DFT results

r²SCANh gives alpha-V<sub>2</sub>Zn<sub>3</sub>O<sub>8</sub> a calculated bandgap of 4.0 eV. Experimentally, V2Zn3O8 (Cmce) has a band gap of 2.96 eV (powder, UV-vis absorption edge with integrating sphere).

r2SCAN meta-GGA gives RuNi<sub>2</sub>W (No. 123) an average QTAIM atomic volume of W of 13.5 Å^3, an average QTAIM atomic volume of Ni of 10.9 Å^3 and an average QTAIM atomic volume of Ru of 14.6 Å^3.

r²SCAN+D3 gives cubic PbCsCl<sub>3</sub> (No. 221) an E<sub>f</sub> of -1.8 eV/atom.

r2SCAN meta-GGA predicts that Ru<sub>10</sub>Nb<sub>3</sub>Sc<sub>3</sub>B<sub>4</sub> (No. 38) has a Drude plasma energy ħΩ_p of 3.33 eV, a root mean square (RMS) electron velocity on the Fermi surface of 3.02 ×10⁵ m/s, a ρ<sub>0λ</sub> product of 14.9 ×10⁻¹⁶ Ω m², an ω<sub>p</sub>,min of 2.50 eV, a maximum plasma energy ħω_p of 4.49 eV and a product of bulk resistivity and mean free path (ρ<sub>0λ</sub>) along the optimal axis of 8.55 ×10⁻¹⁶ Ω m².

HSEsol predicts that InNi (No. 191) (lattice fixed to that of CuIn) has a calculated bandgap of 0.0 eV.

r2SCAN meta-GGA gives SrCaMgSi2O7 (P21) a vibrational free energy F<sub>vib</sub> at T = 50 K of 81 meV/atom, a vibrational free energy F<sub>vib</sub> at T = 100 K of 79 meV/atom, a vibrational free energy F<sub>vib</sub> at T = 200 K of 71 meV/atom, a vibrational free energy F<sub>vib</sub> at T = 298 K of 55 meV/atom, a vibrational free energy F<sub>vib</sub> at T = 600 K of -25 meV/atom and a vibrational free energy F<sub>vib</sub> at T = 1000 K of -185 meV/atom.

r²SCAN with HSE06 band edges predicts that Sb on Te's site in Ca3Zn3Te2O12 (Ia-3d) (remark: further charges may be stable) has a (0/-) acceptor level above the valence band of 1.19 eV and a (0/-) acceptor level below the conduction band of 3.04 eV.

r2SCAN meta-GGA gives MoVNbTa (No. 216) a maximum spin moment within an atomic sphere of 1.47 μ_B.

r2SCAN meta-GGA predicts that Dy3PbC (Pm-3m) has a reflectance trough wavelength of 430 nm and a reflectivity at the dip of 37 %.

r²SCAN+U predicts that Mn3Cr2Ti(PO4)6 (P1) has a shear modulus of elasticity of 50.8 GPa, an elastic modulus of 136 GPa, a lateral contraction ratio ν of 0.34, a mass density of 3.46 g/cc, an inverse volume compressibility of 135 GPa and a universal anisotropy index A^U of 0.25.

r²SCAN+DMFT at 600 K with a fixed double counting, paramagnetic gives Y2FeRu (I4/mmm) (double counting: fixed, bands: r2scan, kelvin: 600) a DMFT bandgap E<sub>g</sub> in the PM phase of 0.0 eV, a DMFT long-time local moment along one axis in the paramagnetic state, maximum over sites of 1.40 μ_B and a maximum DMFT instantaneous local moment √⟨m_z²⟩ of 2.04 μ_B.

r²SCAN+rVV10 gives PbI<sub>2</sub>O<sub>6</sub> (No. 60) an O a-axis RMS displacement at 298 K of 0.114 angstrom, an O rms displacement from equilibrium along b, ⟨u_b²⟩^(1/2), at 298 K of 0.120 angstrom and a root-mean-square displacement of oxygen along the c axis at 298 K of 0.118 angstrom.